Computed values

formula & space group & case & theory & remark & mean electron effective mass [electron masses] & measured \\
\hline
oldhamite (CaS) & - & - & revPBE & - & 0.42 & - \\
GeAsP & Pmc2$_{1}$, #26 & - & r2SCAN & - & 0.56 & - \\
c-BN & - & - & PBE+D3(BJ) & - & 0.39 & - \\
zinc-blende AlP & - & -1% biaxial strain in the (001) plane & PBE+D3 & - & 0.33 & - \\
HgBaSe$_{2}$ & Pnma, #62 & - & r2SCAN+rVV10 & - & 0.25 & - \\
LiSrAs & Pnma & - & r2SCAN+rVV10 & - & 0.48 & - \\
zinc-blende CdSe & F-43m & -2.4% uniaxial strain along [001] & PBEsol & - & 0.05 & CdSe (F-43m): electron mass = 0.119 m_e (film, doped, 10.5 nm, 4.2 K, cyclotron resonance) \\
Al2InN3 & P-3m1 & - & SCAN & doubtful & 0.37 & - \\
Zr$_{2}$I$_{3}$Cl & Cm, #8 & - & r2SCAN & - & 1.16 & - \\
TaCuO$_{3}$ & Cmcm, #63 & - & r2SCAN+rVV10 & doubtful: it relaxed to a cell whose proportions differ from the given one's by over 8% & 1.66 & - \\
ZnO & F$\bar{4}$3m, #216 & at 5 GPa & PBEsol & - & 0.13 & ZnO (hexagonal (C6v), P63mc) at ambient pressure: electron mass = 0.28 m_e (single crystal) \\
RbGeBr$_{3}$ & R3m, #160 & carriers: electrons & HSE06 with spin-orbit coupling where it matters & - & 0.26 & - \\
AgRhO2 & R-3m & - & mBJ & - & 0.79 & - \\
WPbO$_{4}$ & P2/c, #13 & - & r2SCAN & - & 1.81 & - \\
Pb$_{3}$SnO$_{4}$ & I4mm, #107 & -2.4% biaxial strain in the (001) plane & SCAN & - & 0.33 & - \\
Li$_{3}$Sb & Fm$\bar{3}$m, #225 & +0.8% biaxial strain in the (001) plane & MS2 & - & 0.36 & - \\
RbYTe2 & R-3m & - & r2SCAN & - & 0.47 & - \\
AlGa$_{2}$P$_{3}$ & I$\bar{4}$m2, #119 & on the lattice of In2AlP3 & PBE+D3(BJ) & - & 0.07 & - \\
MoCaO$_{4}$ & I4$_{1}$/amd, #141 & on the lattice of CaCrO4 & PBEsol & - & 1.03 & - \\
rock-salt SrS & Fm$\bar{3}$m, #225 & - & GLLB-SC & - & 0.44 & - \\
HfThTe$_{4}$I$_{4}$ & C2, #5 & - & r2SCAN+rVV10 & - & 0.46 & - \\
HfZrSeS5 & Pm & - & r2SCAN & - & 0.26 & - \\
rock-salt BaSe & - & at 1.5 GPa & GLLB-SC & - & 0.41 & - \\
Al$_{2}$PSb & P$\bar{4}$m2, #115 & at 2 GPa & PBE & doubtful & 0.21 & - \\